First-principles data

According to PET-OMAD-S (machine-learned potential), TaVAl6 [Amm2] has a volume per atom of 15.0 A^3/atom. At the PBEsol level, ordered RuSi$_{0.5}$Ge$_{0.5}$ [P2$_{1}$] shows a volume per atom of 13.5 A^3/atom. According to rigid-ion Morse (force field), orthorhombic tridymite (SiO$_{2}$) [C222$_{1}$] (+1.6% biaxial strain in the (010) plane) has a volume per atom of 15.7 A^3/atom. Experiment gives unstrained SiO2 (C2221) a volume of 15.08 Å³/atom (diffraction). At the LDA level, Ca2Al2S5 [P-3m1] shows a volume per atom of 21.4 A^3/atom. According to vdW-DF-cx, monoclinic Cu2GeS3 [Cc] has a volume per atom of 18.2 A^3/atom. According to r2SCAN, AuGeAs [P3m1] has a volume per atom of 19.2 A^3/atom. At the PBEsol level, Zr$_{3}$Nb$_{3}$SiAs$_{2}$ [P$\bar{6}$2m] shows a volume per atom of 17.7 A^3/atom. At the r2SCAN level, NbNi$_{12}$Ga$_{3}$ [P4/mmm] shows a volume per atom of 11.3 A^3/atom. According to PBEsol, chalcopyrite CuInS$_{2}$ has a volume per atom of 20.8 A^3/atom. Experimentally, CuInS2 (I-42d) has a volume of 21.20 Å³/atom (diffraction). At the r2SCAN level, ScPt$_{5}$Si [P4/mmm] shows a volume per atom of 15.7 A^3/atom. At the PET-MAD (a learned potential that was trained on r²SCAN), at its own relaxed structure and not DFT's level, B2 ScRh [Pm$\bar{3}$m] shows a volume per atom of 16.5 A^3/atom. In experiments on ScRh (Pm-3m), the volume is 16.45 Å³/atom (diffraction). According to rev-vdW-DF2, TiSn$_{3}$Se$_{8}$ [P2/m] (+1.2% uniaxial strain along [100]) has a volume per atom of 25.8 A^3/atom.